Li2AlGaTe4 in I-4 was studied in PET-OMAD-S (machine-learned potential), where its mean linear thermal expansion coefficient at 300 K equals 14.01 10⁻⁶/K, its mean Grüneisen parameter at 300 K equals 0.914, its heat capacity at constant pressure at 300 K equals 186.00 J/(mol K) and its entropy at 298.15 K equals 297.76 J/(mol K).
rhombohedral Hf2 Os1 V3 in R-3m, #166 was studied in PET-MAD, harmonic (on a structure that the potential relaxed and DFT didn't), where its ratio of the lowest phonon gap's upper edge to its lower (1 if there is no gap) by a learned potential equals 1, its zero-point energy by a learned potential equals 29.3 meV per atom, its vibrational entropy at 298 K by a learned potential equals 206.4 J/(mol K) and its harmonic heat capacity at 298 K by a learned potential equals 141.6 J/(mol K).
trigonal ordered Sn0.25Si0.75 in P3m1, #156 was studied in PET-OMAD-S (machine-learned potential) (remark: doubtful: differences from other cells or methods may come from unequal k-meshes, smearings or other settings), where its mean linear thermal expansion coefficient at 300 K equals 0.157 10⁻⁶/K, its mean Grüneisen parameter at 300 K equals 0.022, its heat capacity at constant pressure at 300 K equals 21.41 J/(mol K) and its entropy at 298.15 K equals 28.03 J/(mol K).
Within r2SCAN, harmonic, at constant volume, monoclinic Os1 S1 Sb1 in P21/c, #14 (element: Sb) is found to have a harmonic heat capacity at 298 K by r2SCAN of 66.9 J/(mol K).
Within PET-MAD, anharmonic (SCPH), at 300 K, on a structure that the potential relaxed and DFT didn't, tetragonal Be4 Na1 P3 in P4/mmm, #123 (temperature: 300) is found to have a volume at 300 K by SCPH in a learned potential of 15.07 Å³ per atom and a vibrational entropy at 300 K by SCPH in a learned potential of 160.0 J/(mol K).
rock-salt CaS in Fm-3m, #225 was studied in DFT-LDA, where its mean linear thermal expansion coefficient at 300 K equals 12.40 10⁻⁶/K, its mean Grüneisen parameter at 300 K equals 1.435, its heat capacity at constant pressure at 300 K equals 46.40 J/(mol K) and its entropy at 298.15 K equals 53.82 J/(mol K). Measurements on it find a linear thermal expansion coefficient of 17 10⁻⁶/K (rock salt, 298 K), a heat capacity of 47.4 J/(mol K) (300 K) and a standard entropy of 13.5 cal/(mol K) (crystalline solid, 298.15 K, low-temperature calorimetry).
ScTaO4 in I41md (temperature: 300) was studied in PET-OMAD, anharmonic (SCPH), at 300 K (on a structure that the potential relaxed and DFT didn't), where its volume at 300 K by SCPH in a learned potential equals 11.87 Å³ per atom and its vibrational entropy at 300 K by SCPH in a learned potential equals 111.6 J/(mol K).
tetragonal Pb1 Zr3 in I4/mmm, #139 was studied in r2SCAN, harmonic, where its ratio of the lowest phonon gap's upper edge to its lower (1 if there is no gap) by r2SCAN equals 1, its zero-point energy by r2SCAN equals 23.1 meV per atom and its vibrational entropy at 298 K by r2SCAN equals 159.6 J/(mol K).